We ran r2SCAN on Ge1 Se3 Tl1 [#9] and found that its ΔHf is -0.38 eV atom⁻¹. We ran r2SCAN on Ag12 Al6 Zn1 [#148] and found that its ΔHf is -0.02 eV atom⁻¹. We ran r²SCAN+U on Np1 O4 Ta1 [#13] and found that its ΔHf is -3.44 eV atom⁻¹. We ran RPA@r²SCAN on GaN [P63/mmc] and found that its ΔHf is -0.01 eV atom⁻¹. Experiment gives GaN (P63mc) a formation enthalpy of -100 kJ/mol. When Ag1 Br4 Ca1 [#14] is calculated with r²SCAN+rVV10, the ΔHf is -1.27 eV atom⁻¹. When Sn2Si3Ge3 [Pm] is calculated with LDA (remark: doubtful: it includes the strain energy of another functional's geometry), the ΔHf is 0.11 eV atom⁻¹. When PrIr3Be2 [P6/mmm] is calculated with r2SCAN, the ΔHf is -0.68 eV atom⁻¹. When Br6 K1 Re1 [#15] is calculated with r²SCAN+rVV10, the ΔHf is -0.78 eV atom⁻¹.